First-principles data

## YNiC2 (yttrium nickel carbide) (Amm2)
PBE0 results
ΘD: 620 K
measured: YNiC2 (Cm): Debye temperature 620 K (polycrystal, calorimetric, relaxation calorimetry)

## YbB6 (ytterbium boride) (Pm-3m)
B3LYP results
ΘD: 630 K
measured: Debye temperature 274 K